Within PBEsol, ThCr2Si2-type BaRu2As2 is found to have a D_calc of 7.845 g/cm3, an average nearest-neighbour interatomic distance of 2.615 Å, a unit-cell edge length a of 4.146 Å, a lattice constant c of 12.05 Å and a mean distance d_avg of the 4 nearest atoms from the Ru site of 2.411 Å. Experiment gives it a = 4.152, c = 12.25 Å (ThCr2Si2-type tetragonal, 300 K, powder XRD).
Within r2SCAN, FeAm4OS6 (P6_3mc) is found to have a worst-axis ρ_0λ of 87.5 ×10⁻¹⁶ Ω m² and a transport spin polarization of 100 %.
Within HSE06+D3, BiF3 (Cmcm) is found to have a lowest q = 0 optical phonon frequency ν_opt (minus sign if imaginary) of 27.97 cm⁻¹.
Within HSE06, Cs2CdZnCl6 (Fm-3m) is found to have a calculated VBM–CBM gap of 3.13 eV.
Ta4VB6 (Cmmm) was studied in r2SCAN, where its C44 equals 237 GPa, its C55 equals 257 GPa and its C66 equals 219 GPa.
A zinc vacancy in Ba2ZnSi2O7 (C2/c) (in the growth that favours it most) was studied in r2SCAN with HSE06 band edges, where its E_form at the VBM (q = +2) equals 2.55 eV, its E_form at the VBM (q = +1) equals 3.56 eV, its E_form at the VBM (q = -1) equals 5.79 eV and its E_form at the VBM (q = -2) equals 8.13 eV.
YInAl (P-6m2) was studied in r2SCAN, where its Y 4d electron count per atom (filled states) equals 2.3, its normalized first moment of the occupied Y 4d projected density of states about E_F equals -2.08 eV, its In 5s electron count per atom (filled states) equals 1.0, its normalized first moment of the occupied In 5s projected density of states about E_F equals -6.72 eV, its In 5p electron count per atom (filled states) equals 2.2 and its normalized first moment of the occupied In 5p projected density of states about E_F equals -3.05 eV.
amorphous ZrO2 with an AlNi overlayer was studied in r2SCAN (remark: a learned potential made the glass; this method failed a lab check: effective work function on HfO₂), where its effective metal work function equals 3.889 eV.
MgCd2Se3 (Imm2) was studied in r2SCAN + spin-orbit coupling, where its Seebeck coefficient S of the undoped material at 900 K equals -676 uV/K.
rhombohedral CaPdF6 (11-20) on a tetragonal SnO2 (101) substrate was studied in r2SCAN+rVV10, where its ideal work of separation equals 1.45 J/m2, its minimum interfacial distance equals 1.96 Å and its interface dipole potential step ΔV equals -0.434 eV.
In3Sb2 (P-3m1) was studied in LDA, where its lowest q = 0 optical phonon frequency ν_opt (minus sign if imaginary) equals 52.16 cm⁻¹.
Within r2SCAN+rVV10, Ba2CdSe3 (Pnma) (remark: without LO-TO splitting) is found to have a highest Γ-point phonon frequency of 202 cm⁻¹.
Within r2SCAN, CuIn3P2S2 (P-4m2) is found to have an incompressibility of 70 GPa.
Within r2SCAN+U, MgZnMnO4 (Imma) is found to have a mean on-site interatomic force constant (IFC) for Mg of 221 N/m, a mean on-site interatomic force constant (IFC) for Zn of 169 N/m, a mean on-site interatomic force constant (IFC) for Mn of 452 N/m and a mean on-site interatomic force constant (IFC) for O of 236 N/m.
Within GW (G0W0 from r2SCAN), P2O3F4 (Pcca) is found to have a calculated VBM–CBM gap of 10.65 eV.
NbGa2 (Pnma) was studied in r2SCAN, where its Fermi-level DOS projected onto Nb 4d orbitals (per eV per Nb atom) equals 0.77, its Fermi-level DOS projected onto Ga 4s orbitals (per eV per Ga atom) equals 0.010 and its Fermi-level DOS projected onto Ga 4p orbitals (per eV per Ga atom) equals 0.082.
Sr2CoWO6 (P-1) was studied in HSE06, where its clamped-ion dielectric permittivity ε(∞) equals 4.37, its refractive index (RI) equals 2.09, its double refraction equals 0.009, its below-bandgap Fresnel reflectance equals 0.124 and its electronic polarizability α_e equals 15.8 Å³ per formula unit.
Na4Sc3NpSe8 (R-3m) was studied in r2SCAN, where its principal EFG component V_zz at the Sc site equals -0.59 ×10²¹ V/m², its Sc-site field-gradient asymmetry parameter equals 0.89, its size of the Sc NMR quadrupolar coupling C_Q equals 3.13 MHz and its highest zero-field quadrupole resonance frequency of the Sc nuclei equals 0.614 MHz.
InS (Cmcm) was studied in PBEsol, where its D_calc equals 5.580 g/cm3, its average nearest-neighbour interatomic distance equals 2.804 Å, its unit-cell edge length a equals 3.799 Å, its cell length b equals 6.580 Å, its lattice constant c equals 6.994 Å and its mean distance d_avg of the 6 nearest atoms from the In site equals 2.805 Å. When InS (Pnnm) is measured, the density is 5.18 g/cm³.
Within r2SCAN, Pd4Al3 (Immm) is found to have an average DOS within approximately ±0.2 eV of the Fermi level of 0.339 states/eV per atom.
Within MACE-MPA-0 (machine-learned potential), BaIrRhO6 (P312) is found to have an incompressibility of 82 GPa.
Within PBEsol, ScCd3AlO6 (R3m) is found to have a volume per atom of 13.2 Å³/atom.
Within r2SCAN-L, CaAlNbIr2 (I-4m2) is found to have an average DOS within approximately ±0.2 eV of the Fermi level of 0.802 states/eV per atom.
Within r2SCAN+SOC, a neutral Ir-on-Sn antisite in Sr3Ir4Sn4 (I-42m) (33-atom cell, from the pure elements) (remark: doubtful: it includes the strain energy of another functional's geometry) is found to have a defect formation enthalpy ΔH_f of 1.33 eV.